{"compound": "AgAuK2Te2", "space_group": "C2/m", "method": "r2SCAN+D3(BJ)", "calculated direct gap E_g,dir [eV]": 2.372}
{"compound": "thulium nickel borocarbide (TmNi2B2C)", "space_group": "I4/mmm", "method": "vdW-DF3-opt2", "ΔH_f [eV/atom]": -0.6}
{"compound": "PtWZr6", "space_group": "I4/mmm", "method": "r2SCAN", "D(E) averaged from about 0.2 eV below to about 0.2 eV above E_F [states/eV per atom]": 1.040}
{"compound": "O4SbY", "space_group": "P-1", "method": "HSE06", "calculated lowest direct bandgap [eV]": 4.43, "calculated band gap including spin-orbit coupling [eV]": 4.35, "calculated direct band gap with SOC [eV]": 4.43}
{"compound": "F2HLi", "space_group": "R-3m", "system": "+4.5% biaxial strain parallel to (11-20)", "method": "PBEsol", "remark": "doubtful", "total (electronic + ionic) dielectric constant": 12}
{"compound": "Al2GaN3", "space_group": "Cm", "system": "N on the Ga site, position 2a, x/a = 0, y/b = 0, z/c = 0", "method": "r2SCAN with HSE06 band edges", "unpaired-electron count n_unp at a net charge of +2": 0.00, "unpaired-electron count n_unp at a net charge of +1": 1, "unpaired-electron count n_unp at a net charge of 0": 0.00, "unpaired-electron count n_unp at a net charge of -1": 1, "unpaired-electron count n_unp at a net charge of -2": 0.00, "unpaired-electron count n_unp at a net charge of -3": 1}
{"compound": "CTi2", "space_group": "P-3m1", "method": "GFN1-xTB (tight binding)", "VRH shear modulus G [GPa]": 96.32, "Young's modulus E in the Hill approximation [GPa]": 250.3, "C11 [GPa]": 331.8, "C12 [GPa]": 130.1, "C13 [GPa]": 147.4, "C33 [GPa]": 361.0}
{"compound": "In2Ga3N3As2", "space_group": "Cm", "method": "r2SCAN", "unit cell dimension a [Å]": 11.95, "cell parameter along the b axis [Å]": 3.616, "c [Å]": 8.996, "density [g/cm^3]": 6.220, "⟨d_NN⟩ [Å]": 2.106, "lattice parameter β (conventional cell) [deg]": 120.0}
{"compound": "Ru3Si4Zr2", "space_group": "C2/c", "method": "r2SCAN", "46 component of the elastic stiffness tensor in Voigt notation [GPa]": -4.8}
{"compound": "NO3Zr8", "space_group": "C2/m", "method": "r2SCAN", "C_abs/V of a small sphere in water (400–700 nm) [μm²/μm³]": 17, "C_abs/V of a small sphere in water (700–1350 nm) [μm²/μm³]": 4.9}
{"compound": "Ca5Pd4Zn", "space_group": "P4/mmm", "method": "r2SCAN", "average Bader volume of Ca [Å^3]": 13.9, "average Bader volume of Pd [Å^3]": 30.1, "average Bader volume of Zn [Å^3]": 30.4}
{"compound": "nickel monoboride (NiB)", "space_group": "Pnma", "method": "LDA", "volume per atom [A^3/atom]": 8, "experiment": "NiB (Cmcm): volume 8.02 Å³/atom (diffraction)"}
{"compound": "AuBa2In4Pd3", "space_group": "P-4m2", "method": "r2SCAN", "lightness (L*)": 87, "a* coordinate in CIELAB color space": -5, "CIELAB b*": 18, "C* value in CIELAB color space": 19}
{"compound": "Cd2Sb2AsCl", "space_group": "C2/c", "system": "(110) surface", "method": "r2SCAN+rVV10", "specific surface energy [J/m²]": 0.4}
{"compound": "ordered AuHgScTe0.5S2.5", "space_group": "P1", "method": "PBEsol", "lowest zone-center optical phonon frequency (negative if imaginary) [cm-1]": 19.12, "ε_∞ (isotropic average)": 9.265, "long-wavelength refractive index n_∞ averaged over polarisation directions": 3.044}
{"compound": "Co (0001) on AlF3 (11−20)", "method": "r2SCAN+rVV10", "remark": "this method failed a lab check: a work of adhesion's change between two substrates", "ideal work of separation [J/m²]": 0.29, "effective work of adhesion min(W_sep, 2γ_metal) [J/m²]": 0.29, "wetting angle [deg]": 153}
{"compound": "Zn2V3O8", "space_group": "P63mc", "method": "r2SCAN+U", "magnetic moment per atom [μB per atom]": 0.2}
{"compound": "PTi2", "space_group": "Pnma", "method": "r2SCAN", "worst-axis ρ_0λ [×10⁻¹⁶ Ω m²]": 20.8}
{"compound": "galena (lead sulphide)", "space_group": "Fm-3m", "system": "Tl substituting for Pb", "method": "HSE06", "(0/1−) level relative to the valence band maximum [eV]": 0.00, "(0/1−) level's depth below the conduction band minimum [eV]": 0.81}
{"compound": "Ba2Cd2O2SeTe", "space_group": "P3m1", "method": "PBEsol", "electron effective mass m* [m0]": 0.20}
{"compound": "CsNb4Br11", "space_group": "Pmma", "system": "Te on Br's site, site 4j at 0.09 0.5 0.22", "method": "r2SCAN+rVV10 with HSE06 band edges", "unpaired-electron count n_unp at a net charge of +1": 0.00, "unpaired-electron count n_unp at a net charge of 0": 1}
{"compound": "AuO6V2", "space_group": "C2/c", "method": "r2SCAN+U shifted to the HSE06 gap", "calculated absorption onset relative to the band gap [eV]": 0.00, "optical absorption edge at 10 μm⁻¹ (direct transitions only) [eV]": 1.43, "photovoltaic efficiency limit of a 0.5 μm film from direct optical transitions [%]": 29.6}
{"compound": "In2MgNi", "space_group": "Cmcm", "method": "r2SCAN", "44 component of the elastic stiffness tensor in Voigt notation [GPa]": 28.3, "55 component of the elastic stiffness tensor in Voigt notation [GPa]": 48.5, "66 component of the elastic stiffness tensor in Voigt notation [GPa]": 29.0}
{"compound": "MgGeTe2", "space_group": "R-3m", "system": "Ge on Mg's site, in the growth that favours it most", "method": "r2SCAN+rVV10 with HSE06 band edges", "remark": "further charges may be stable; Its formation energy is below zero at every Fermi level, so either the crystal takes up this defect in bulk, or a competing phase that would limit it isn't listed", "formation energy E_f of the defect with charge 0 for a Fermi level at the top of the valence band [eV]": -0.34}